According to r2SCAN+U, Ni2Si(P2O7)2 [C2/c] has a shear modulus of 53 GPa and a Young's modulus (Y) of 130 GPa.

According to r²SCAN, Ca3O2(AsO4) [Cmc21] has a shear modulus of 35.9 GPa, a Young's modulus (Y) of 92.8 GPa, a Poisson ratio of 0.29, a density of 3.42 g/cm³, a hydrostatic bulk modulus of 73.5 GPa and a universal anisotropy index A^U of 0.63.

At the r²SCAN level, TiMo5 [Cmmm] shows a shear modulus of 109 GPa, a Young's modulus (Y) of 284 GPa, a Poisson ratio of 0.31, a density of 9.37 g/cm³, a hydrostatic bulk modulus of 245 GPa and a universal anisotropy index A^U of 0.31.

At the r2SCAN+U level, CuNiCoF6 [C2/c] shows a shear modulus of 34.0 GPa, a Young's modulus (Y) of 91.3 GPa, a Poisson ratio of 0.34, a density of 4.85 g/cm³, a hydrostatic bulk modulus of 93.8 GPa and a universal anisotropy index A^U of 0.40.

According to r²SCAN, CdSiP2 chalcopyrite has a shear modulus of 42.5 GPa, a Young's modulus (Y) of 109 GPa, a Poisson ratio of 0.28, a density of 3.96 g/cm³, a hydrostatic bulk modulus of 83.0 GPa and a universal anisotropy index A^U of 0.72. In experiments on it, the density is 4 g/cm³ (chalcopyrite) and the bulk modulus is 97 GPa (chalcopyrite).

According to r2SCAN+rVV10, KZrTe2 [R3m] has a shear modulus of 21.4 GPa, a Young's modulus (Y) of 53.5 GPa, a Poisson ratio of 0.25, a density of 5.16 g/cm³ and a hydrostatic bulk modulus of 35.3 GPa.

According to r2SCAN+rVV10, CdGaSbS [Pmn21] has a shear modulus of 25 GPa and a Young's modulus (Y) of 65 GPa.

At the r²SCAN level, CrCoAl2 [P4/mmm] shows a shear modulus of 94 GPa and a Young's modulus (Y) of 227 GPa.

According to r²SCAN, NaAlMo2O8 [C2/c] has a shear modulus of 23.6 GPa, a Young's modulus (Y) of 60.3 GPa, a Poisson ratio of 0.27, a density of 3.66 g/cm³, a hydrostatic bulk modulus of 38.3 GPa and a universal anisotropy index A^U of 2.0. In experiments on it, the density is 3.638 g/cm³ (monoclinic, theoretical density from crystal structure).

At the r²SCAN level, CaY3Au2 [Pmc21] shows a shear modulus of 21.9 GPa, a Young's modulus (Y) of 58.7 GPa, a Poisson ratio of 0.34, a density of 7.21 g/cm³, a hydrostatic bulk modulus of 59.7 GPa and a universal anisotropy index A^U of 0.44.

At the r2SCAN+rVV10 level, C10H8CdCl2N2 [Pban] shows a shear modulus of 7.1 GPa, a Young's modulus (Y) of 19.4 GPa, a Poisson ratio of 0.37, a density of 2.15 g/cm³, a hydrostatic bulk modulus of 20.1 GPa and a universal anisotropy index A^U of 35.

According to r2SCAN+rVV10, K3WO(SH)S3 [Pmn21] has a shear modulus of 12.4 GPa, a Young's modulus (Y) of 31.1 GPa, a Poisson ratio of 0.26, a density of 3.06 g/cm³, a hydrostatic bulk modulus of 21.6 GPa and a universal anisotropy index A^U of 0.05.

According to r²SCAN, Sm3CuSnS7 [P63] has a shear modulus of 28.3 GPa, a Young's modulus (Y) of 73.5 GPa, a Poisson ratio of 0.30, a density of 5.34 g/cm³, a hydrostatic bulk modulus of 58.8 GPa and a universal anisotropy index A^U of 1.1. As measured, it has a density of 5.49 g/cm³ (hexagonal, calculated from X-ray cell).

According to r²SCAN, YSc2Ni9 [R-3m] has a shear modulus of 69.1 GPa, a Young's modulus (Y) of 181 GPa, a Poisson ratio of 0.31, a density of 7.38 g/cm³, a hydrostatic bulk modulus of 161 GPa and a universal anisotropy index A^U of 0.26.

According to r2SCAN+rVV10, rock-salt CsH [Fm-3m] has a shear modulus of 6.8 GPa, a Young's modulus (Y) of 16.9 GPa, a Poisson ratio of 0.23, a density of 3.58 g/cm³, a hydrostatic bulk modulus of 10.5 GPa and a universal anisotropy index A^U of 1.8. Measurements on CsH (Fm-3m) find a density of 3410 kg/m³ (298 K) and a bulk modulus of 8 GPa (powder, high-pressure X-ray diffraction).

According to r2SCAN+rVV10, La3SnO [Pm-3m] has a shear modulus of 38.7 GPa, a Young's modulus (Y) of 99.6 GPa, a Poisson ratio of 0.29, a density of 7.17 g/cm³, a hydrostatic bulk modulus of 77.6 GPa and a universal anisotropy index A^U of 0.08.

At the r2SCAN+U level, Mn2P5O16 [P2/c] shows a shear modulus of 38.7 GPa, a Young's modulus (Y) of 91.9 GPa, a Poisson ratio of 0.19, a density of 2.82 g/cm³, a hydrostatic bulk modulus of 49.0 GPa and a universal anisotropy index A^U of 0.40.

At the r²SCAN level, La3Ni2Ga3 [Cmcm] shows a shear modulus of 17 GPa and a Young's modulus (Y) of 46 GPa.

According to r²SCAN, post-perovskite NaIrO3 has a shear modulus of 57.1 GPa, a Young's modulus (Y) of 146 GPa, a Poisson ratio of 0.28, a density of 7.84 g/cm³, a hydrostatic bulk modulus of 99.0 GPa and a universal anisotropy index A^U of 2.4.

At the r2SCAN+U+rVV10 level, Ni2W3Cl14 [P-1] shows a shear modulus of 7 GPa and a Young's modulus (Y) of 18 GPa.

At the r²SCAN level, FeU2S5 [C2/c] shows a shear modulus of 39.5 GPa, a Young's modulus (Y) of 103 GPa, a Poisson ratio of 0.30, a density of 7.03 g/cm³, a hydrostatic bulk modulus of 84.3 GPa and a universal anisotropy index A^U of 0.45.

According to GGA-PBEsol, Y2FeRuC2 [P42/mcm] has a shear modulus of 69 GPa and a Young's modulus (Y) of 178 GPa.

According to r2SCAN+U, Zn3Fe2O7 [Cmc21] has a shear modulus of 69.7 GPa, a Young's modulus (Y) of 184 GPa, a Poisson ratio of 0.32, a density of 5.87 g/cm³, a hydrostatic bulk modulus of 171 GPa and a universal anisotropy index A^U of 0.08.

According to r²SCAN, La6InSn [P4/mmm] has a shear modulus of 24.3 GPa, a Young's modulus (Y) of 60.4 GPa, a Poisson ratio of 0.24, a density of 6.81 g/cm³, a hydrostatic bulk modulus of 39.0 GPa and a universal anisotropy index A^U of 0.28.

At the r²SCAN level, NiPdCu6 [P4/mmm] shows a shear modulus of 54.2 GPa, a Young's modulus (Y) of 147 GPa, a Poisson ratio of 0.36, a density of 9.64 g/cm³, a hydrostatic bulk modulus of 173 GPa and a universal anisotropy index A^U of 1.6.

At the r²SCAN level, Y3ScIn4 [P4/mmm] shows a shear modulus of 25.8 GPa, a Young's modulus (Y) of 68.1 GPa, a Poisson ratio of 0.32, a density of 6.30 g/cm³, a hydrostatic bulk modulus of 63.6 GPa and a universal anisotropy index A^U of 4.9.

According to r²SCAN, CrMnAl2 [P4mm] has a shear modulus of 76.6 GPa, a Young's modulus (Y) of 181 GPa, a Poisson ratio of 0.18, a density of 4.84 g/cm³, a hydrostatic bulk modulus of 93.3 GPa and a universal anisotropy index A^U of 1.4.

At the r2SCAN+U level, Co3(AsO4)2 [P21/c] shows a shear modulus of 44.9 GPa, a Young's modulus (Y) of 118 GPa, a Poisson ratio of 0.31, a density of 4.89 g/cm³, a hydrostatic bulk modulus of 103 GPa and a universal anisotropy index A^U of 0.31. Experiment gives it a density of 5.2 g/cm³ (single crystal, X-ray density, X-ray diffraction).

At the r²SCAN level, YbAgSn [P-6m2] shows a shear modulus of 37.6 GPa, a Young's modulus (Y) of 93.8 GPa, a Poisson ratio of 0.25, a density of 9.30 g/cm³, a hydrostatic bulk modulus of 58.8 GPa and a universal anisotropy index A^U of 0.21.

At the r2SCAN+U+rVV10 level, Sr2CoO2I2 [I4/mmm] shows a shear modulus of 25 GPa and a Young's modulus (Y) of 61 GPa.

According to r²SCAN, Sr3LaMn2O8 [Amm2] has a shear modulus of 78 GPa and a Young's modulus (Y) of 198 GPa.

According to r²SCAN, epsilon-NbN [P63/mmc] has a shear modulus of 60.8 GPa, a Young's modulus (Y) of 170 GPa, a Poisson ratio of 0.40, a density of 8.17 g/cm³, a hydrostatic bulk modulus of 237 GPa and a universal anisotropy index A^U of 36. As measured, NbN (fcc, Fm-3m) has a density of 8.47 g/cm³. As measured, NbN (hexagonal epsilon-NbN, P63/mmc) has a shear modulus of 200.5 GPa (ceramic, 300 K, ultrasonic interferometry), a Poisson's ratio of 0.272 (ceramic, 300 K, ultrasonic interferometry) and a bulk modulus of 373.3 GPa (ceramic, 300 K, ultrasonic interferometry). As measured, NbN (phase not stated) has a Young's modulus of 493 GPa.